{"compound": "B2 MgSc", "method": "GGA-PBE", "average volume per atom [Å³/atom]": 23}
{"compound": "CsHf3Sb2", "space_group": "P4/mmm", "method": "r²SCAN+rVV10", "average volume per atom [Å³/atom]": 28}
{"compound": "LaAg", "space_group": "Pm-3m, cubic", "measured": "volume 26.58 Å³/atom (diffraction)", "method": "PET-OMAD-S (machine-learned potential)", "average volume per atom [Å³/atom]": 27}
{"compound": "MnCrAl2O4Cl4", "space_group": "Fmm2, orthorhombic", "method": "rVV10", "average volume per atom [Å³/atom]": 16}
{"compound": "KCuO", "space_group": "Cmcm", "measured": "KCuO (I-4m2): volume 19.82 Å³/atom (diffraction)", "method": "HSE06 hybrid DFT", "average volume per atom [Å³/atom]": 22}
{"compound": "cubic Laves phase lanthanum dialuminide", "method": "r2SCAN meta-GGA", "average volume per atom [Å³/atom]": 22}
{"compound": "SrCd4", "space_group": "Imma, orthorhombic", "method": "r2SCAN meta-GGA", "average volume per atom [Å³/atom]": 26}
{"compound": "NiTi2", "space_group": "P-3m1", "measured": "NiTi2 (Fd-3m): volume 15.11 Å³/atom (diffraction)", "method": "MEAM (force field)", "average volume per atom [Å³/atom]": 15}
{"compound": "diplatinum silicide", "space_group": "I4/mmm, tetragonal", "system": "-0.5% isotropic strain within the (001) plane", "measured": "unstrained Pt2Si (I4/mmm): volume 15.49 Å³/atom (diffraction)", "method": "MACE-MPA-0 (machine-learned potential)", "average volume per atom [Å³/atom]": 16}
{"compound": "Ag6GaO2", "space_group": "P-3m1", "system": "no spin", "method": "r2SCAN meta-GGA", "average volume per atom [Å³/atom]": 15}
{"compound": "Na4CuO4", "space_group": "C2/m, monoclinic", "method": "r2SCAN meta-GGA", "average volume per atom [Å³/atom]": 13}
{"compound": "InAlSiO4", "space_group": "P21/c", "method": "r²SCANh", "average volume per atom [Å³/atom]": 15}
{"compound": "Cs2BaPuO6", "space_group": "Fm-3m, cubic", "method": "r2SCAN meta-GGA", "average volume per atom [Å³/atom]": 20}
{"compound": "CaSn2Sb2", "space_group": "P-3m1, trigonal", "method": "GGA-PBEsol", "average volume per atom [Å³/atom]": 31}
{"compound": "MnTiN2", "space_group": "Pna2_1, orthorhombic", "method": "r2SCAN meta-GGA", "average volume per atom [Å³/atom]": 12}
{"compound": "potassium tin tribromide", "space_group": "P2_13, cubic", "method": "r2SCAN meta-GGA", "average volume per atom [Å³/atom]": 40}
{"compound": "NiAs-type PtSn", "space_group": "P63/mmc", "measured": "volume 19.91 Å³/atom (diffraction)", "method": "GGA-PBEsol", "average volume per atom [Å³/atom]": 20}
{"compound": "thallium tellurite", "space_group": "C2, monoclinic", "measured": "Tl2TeO3 (Pban): volume 20.07 Å³/atom (diffraction)", "method": "optB86b-vdW", "average volume per atom [Å³/atom]": 22}
{"compound": "K2CdP2O7", "space_group": "C2", "measured": "K2CdP2O7 (C2/c): volume 13.78 Å³/atom (diffraction)", "method": "r2SCAN meta-GGA", "average volume per atom [Å³/atom]": 15}
{"compound": "AlZrC2", "space_group": "R-3m, rhombohedral", "method": "GGA-PBEsol", "average volume per atom [Å³/atom]": 11}
{"compound": "Li2AuSn", "space_group": "F-43m, cubic", "system": "P = 8 GPa", "measured": "Li2AuSn (F-43m) at ambient pressure: volume 16.68 Å³/atom (diffraction)", "method": "TPSS", "average volume per atom [Å³/atom]": 16}
{"compound": "Sc7Zr3Si6", "space_group": "P-62m, hexagonal", "method": "r2SCAN meta-GGA", "average volume per atom [Å³/atom]": 19}
{"compound": "VRh", "space_group": "Pm-3m, cubic", "measured": "VRh (P4/mmm): volume 13.58 Å³/atom (diffraction)", "method": "r2SCAN meta-GGA", "average volume per atom [Å³/atom]": 14}
{"compound": "CaEuH4", "space_group": "P2_1/m, monoclinic", "method": "GGA-PBE", "average volume per atom [Å³/atom]": 13}
{"compound": "LiSbS2", "space_group": "C2/c, monoclinic", "method": "r2SCAN meta-GGA", "average volume per atom [Å³/atom]": 23}
{"compound": "HfVWC2", "space_group": "R3m", "method": "GGA-PBEsol", "average volume per atom [Å³/atom]": 12}
{"compound": "TaTe", "space_group": "R3m, rhombohedral", "method": "r2SCAN meta-GGA", "average volume per atom [Å³/atom]": 25}
{"compound": "ThRhC2", "space_group": "Amm2, orthorhombic", "method": "r2SCAN meta-GGA", "average volume per atom [Å³/atom]": 15}
{"compound": "4H-Ag", "space_group": "P63/mmc", "system": "at 7.5 GPa", "measured": "Ag (P63/mmc) at ambient pressure: volume 18.04 Å³/atom (diffraction)", "method": "SCC-DFTB (tight binding)", "average volume per atom [Å³/atom]": 18}
{"compound": "CuMnF4", "space_group": "P2/c, monoclinic", "method": "r²SCAN+U", "average volume per atom [Å³/atom]": 12}
{"compound": "Mo2MnRh3", "space_group": "P4/mmm", "method": "r2SCAN meta-GGA", "average volume per atom [Å³/atom]": 14}
{"compound": "NaNbTe2", "space_group": "P6_3/mmc, hexagonal", "method": "r2SCAN meta-GGA", "average volume per atom [Å³/atom]": 25}